We ran r2SCAN+rVV10 shifted to the HSE06 gap on triclinic C₁₅H₁₈ClNO (space group P1̄) and found that its threshold energy for direct absorption of 1 per micrometer is 4.89 eV, its computed offset of the absorption onset above the band gap is 0.02 eV, its threshold energy for direct absorption of 10 per micrometer is 4.95 eV, its direct contribution to the absorption coefficient at 589 nm is 0.00 per μm and its η_max of an ideal 0.5 μm thick solar cell (direct transitions only) is 0.0 %.
When hexagonal Zr₂SbP (space group P6₃/mmc) is calculated with PBEsol + spin-orbit coupling, the energy below which phonons contribute half of the electrical resistivity at 77 K is 18 meV.
When Cl at the S position (Cl(S)) (site 2 of 4) in hexagonal W₂NbTaS₈ (space group P6̄m2) (1 in 24) is calculated with v2-sregTM, the average DOS within approximately ±0.4 eV of the Fermi level is 0.424 states/eV per atom.
We ran hybrid DFT (HSE06) on Gd(NO3)(OH)2 (space group P21) and found that its V/N is 10.3 Å³ per atom. As measured, it has a volume of 10.11 Å³/atom (296 K, diffraction).
When rhombohedral Zn₂Pt₇Ca₃ (space group R3̄m) is calculated with DFT (r2SCAN), the bulk modulus is 145 GPa.
When monoclinic TaLi₅O₅ (space group C2/m) (temperature: 300, mass of: Li, mass: 1.0) is calculated with Boltzmann equation in r2SCAN, with Li's mass set to 1, the relative coherence contribution to the lattice thermal conductivity at 300 K (BTE, r2SCAN, one element's mass changed) is 3.93 %, the four-phonon scattering fraction for heat-carrying modes at 300 K from the Boltzmann transport equation with r2SCAN and an altered atomic mass for one element is 15.2 %, the mean free path Λ_50 at which the normalized cumulative κ_lat reaches 0.5 (r²SCAN BTE, one element's mass modified, T = 300 K) is 48.7 nm, the lattice thermal conductivity along the a axis at 300 K from the Boltzmann transport equation in r2SCAN with the atomic mass of one element changed is 7.09 W/(m·K), the κ_l,b (300 K, BTE, r2SCAN, mass substitution on one element) is 16.80 W/(m·K) and the phonon thermal conductivity in the c direction at 300 K from the BTE with r2SCAN force constants and one element assigned a different mass is 7.46 W/(m·K).
When rhombohedral BiBa₂Br (space group R3̄m) is calculated with WC, the V/N is 41.2 Å³ per atom.
We ran hybrid DFT (HSE06) on orthorhombic SnZnLi₂S₄ (space group Pmn2₁) and found that its computed E_g^dir is 3.03 eV and its computed E_g (with SOC) is 3.02 eV. As measured, SnZnLi2S4 (Pc) has a band gap of 2.87 eV (powder, diffuse reflectance).
We ran a dielectric-dependent hybrid + spin-orbit coupling on β-AlₓIn₁₋ₓGaO₃ (x = 0.75)/β-AlGaO₃ on a (010) β-AlGaO₃ substrate and found that its conduction band step from the first layer to the second layer is 0.654 eV, its computed energy gap of the first layer is 5.665 eV and its computed energy gap of the second layer is 6.405 eV.
We ran DFT (r2SCAN) on PdPt5Zn6 (space group P2/m) and found that its unscreened intraband plasma energy is 7.01 eV, its unscreened plasma energy (minimum over polarisation directions) is 6.04 eV, its energy of the lowest plasmon mode is 16.20 eV, its −ε′/ε″ (633 nm) is 0.38, its solar absorptance at zero transmittance is 34 % and its visible light transmission (VLT) through a 10 nm film is 31 %.
When the (11-21) surface of NbCrGe (space group P-62m) (ending in CrGe over Nb) is calculated with DFT (r2SCAN), the WF is 4.52 eV.
We ran DFT (r2SCAN) on Mg2Cd2Hg2TeS5 (space group C2) (-1.5% uniaxial strain along [010]) and found that its strain energy is 0.421 meV atom⁻¹ and its uniaxial stress (tension positive) is -0.333 GPa.